r²SCAN run on TaVGaC [P-3m1, #164] finished: unscreened plasma energy of free electrons = 3.99 eV, least unscreened plasma energy over polarisations = 2.31 eV, lowest plasmon = 20.53 eV, sunlight absorbed by an opaque piece = 47 %, daylight through a 10 nm film = 25 %, width of hyperbolic range = 0.00 eV
GGA-PBE run on Ni3Sn-type lanthanum trialuminide finished: formation energy = -0.45 eV per atom [expt.: formation enthalpy = -176 kJ/mol, or -0.456 eV/atom (powder, direct calorimetry)]
r2SCAN with HSE06 band edges run on CuZn2AlSe4 [I-42m], Si on Al's site, in the growth that favours it most (remark: further charges may be stable) finished: formation energy with Fermi level at valence band top (charge +1) = -0.44 eV, formation energy with Fermi level at valence band top (charge 0) = 1.62 eV, formation energy with Fermi level at valence band top (charge -1) = 3.63 eV
r²SCAN run on titanium nitride [P-6m2, #187] finished: volume = 9.8 Å³ per atom [expt.: TiN (Fm-3m): volume = 9.51 Å³/atom (diffraction)]
HSE run on ZnGa2ZrN4 [I-4, #82] finished: formation energy = -0.69 eV per atom
GAM run on In2Al2AsSb3 [R3m, #160] finished: volume = 32.8 Å³ per atom
r²SCAN run on TlPu2O6 [P-31m] finished: mean electron effective mass = 2.00 electron masses
r²SCAN run on Rh5Zn2Al [I4/mmm, #139] finished: interband ε2 (0.5 eV) = 79, interband ε2 (0.75 eV) = 49, interband ε2 (1 eV) = 44, interband ε2 (1.25 eV) = 56, interband ε2 (1.5 eV) = 48, interband ε2 (2 eV) = 29